C13H16O5 (C2) | r2SCAN+rVV10 | mean atoms-in-molecules (AIM) basin volume for C 8.6 Å3 | mean atoms-in-molecules (AIM) basin volume for H 5.8 Å3 | mean atoms-in-molecules (AIM) basin volume for O 14.3 Å3
Mo3W (R-3m) | r2SCAN meta-GGA | RMS Fermi speed 0.90 ×10⁶ m/s | logarithmic average phonon frequency ω_log 22 meV | Allen–Dynes root-mean-square phonon frequency ω2 24 meV | product λ⟨ω²⟩ of electron-phonon coupling strength and mean-square phonon energy 210 meV² | phonon energy at 50% of the integrated e-ph coupling strength λ 23 meV | high-energy cut-off of the phonon spectrum 34 meV
AgCu3In4Te8 (R3m) | PET-MAD-S 1.6 (machine-learned potential) | Debye temperature ΘD from the average sound velocity 173.9 K
wurtz-stannite CZSiS, Cu(Zn) center, growth conditions most conducive to defect formation | r2SCAN with HSE06 band edges | defect formation energy of the 0 charge state for EF at the valence band edge 0.74 eV | defect formation energy of the -1 charge state for EF at the valence band edge 0.88 eV
CaFeGaO4 (Cmcm), T = 300 K | r2SCAN+U | median vg of heat-carrying phonons along the direction of lowest κ 2.3 km/s | median lifetime of the phonons responsible for heat conduction along the hardest heat-flow direction 11 ps
rutile (titanium(IV) oxide), Mg(i) center | r2SCAN with HSE06 band edges (remark: further charges may be stable) | charge-state transition level (2+/1+) referenced to the VBM 3.25 eV | charge-state transition level (2+/1+) under the CBM 0.13 eV
As4Ba3Ca3P2 (P-62m) | r2SCAN+rVV10 (remark: without LO-TO splitting) | top zone-centre optical mode 301 cm⁻¹
cubic Laves phase Mo2Zr | r2SCAN meta-GGA | formation energy from the elements -0.13 eV/atom; vs expt.: formation enthalpy -17.4 kJ/mol (powder, high-temperature direct synthesis calorimetry)
CsNaGe2H6 (Pm) | DFT-LDA | average electron effective mass 0.52 m0
NiCr7N8 (P4/mmm), neutral N vacancy | r2SCAN meta-GGA | change in net magnetic moment per vacancy -1.67 μ_B
distrontium silicate (Fddd), positive charge carriers (holes) | HSE06 with spin–orbit coupling | thermopower S with 1e+18 carriers/cm³ at 300 K 696 uV/K | thermopower S with 1e+19 carriers/cm³ at 300 K 498 uV/K | thermopower S with 1e+20 carriers/cm³ at 300 K 304 uV/K | thermopower S with 1e+21 carriers/cm³ at 300 K 126 uV/K
AlP3Sr3 (Cmce), O(P) center, Wyckoff position 8f (0, 0.21, 0.4), at the chemical potential limit most favorable to the defect | r2SCAN+rVV10 with HSE06 band edges (remark: further charges may be stable) | formation energy (EF = Eg/2) 0.66 eV
BaFNb4O5 (P4/mmm) | r2SCAN meta-GGA | optical dielectric constant (real part, 633 nm) 7.7 | ε2 at 633 nm 7.3
tetragonal trilead tetraoxide, (100) biaxial strain, ε∥ = +2%, ε⊥ = 0 | DFT (PBEsol) | computed band gap 1.12 eV; vs expt.: unstrained Pb3O4 (red lead, P42/mbc): band gap 2.14 eV
copper(II) tantalate (P-1) | r2SCAN meta-GGA | Cu-projected mean phonon frequency 197 cm⁻¹ | Ta-projected mean phonon frequency 187 cm⁻¹ | O-projected mean phonon frequency 470 cm⁻¹
Cl8Li2MnU (P2/m) | HSE06 hybrid DFT | computed band gap 3.11 eV
Y2Pt2Al (C2/c) | r2SCAN meta-GGA | worst-axis ρ0λ 24.4 ×10⁻¹⁶ Ω m²
AlBiMg2O6 (R3), positive charge carriers (holes) | HSE06 with spin–orbit coupling | thermopower S with 1e+18 carriers/cm³ at 600 K 843 uV/K | thermopower S with 1e+19 carriers/cm³ at 600 K 645 uV/K | thermopower S with 1e+20 carriers/cm³ at 600 K 447 uV/K | thermopower S with 1e+21 carriers/cm³ at 600 K 252 uV/K
C8H20ClCrNO3 (C2) | r2SCAN+rVV10 | E_above_hull 167 meV per atom | cohesive energy 4.14 eV/atom | ρ 1.56 g cm⁻³
CeNa3Pr2S6 (C2/m) | r2SCAN+rVV10 | total magnetic moment without the Pr 4f contribution 1 μB per formula unit | magnetisation without the praseodymium 4f contribution 0.040 T
Heusler Co2MnSi (Fm-3m) | HSEsol | cell volume per atom 10.7 Å3/atom; vs expt.: volume 11.09 Å³/atom (diffraction)
Cu2SiTe3 (Cc) | r2SCAN meta-GGA | G 29 GPa | Young's modulus E 74 GPa
Ca6O8Sn (Fm-3m) | r2SCAN meta-GGA | average on-site harmonic force constant for calcium 146 N/m | average on-site harmonic force constant for tin 409 N/m | average on-site harmonic force constant for oxygen 146 N/m
CoWF6 (R-3), on the lattice of MnWF6 | DFT-LDA | density of electronic states g(E) within roughly 0.2 eV on either side of the Fermi level 0.750 states/eV per atom | degree of spin polarisation around EF -100 % | maximum site-projected spin moment 2.338 μ_B